DFT results

[a Pourbaix diagram (r2SCAN+U, with tabulated energies of ions and oxides)] Cu3Nb7O19 (P63/m), pH: 7: Gibbs free energy relative to the stable Pourbaix phases at 1.23 V and pH 7 = 0.09 eV atom⁻¹, fraction of non-O, non-H atoms dissolved or released as gas at pH 7 and 1.23 V = 0.00 %, volume of O-bearing solid corrosion products normalized to the volume of material consumed (pH 7, 1.23 V) = 1.0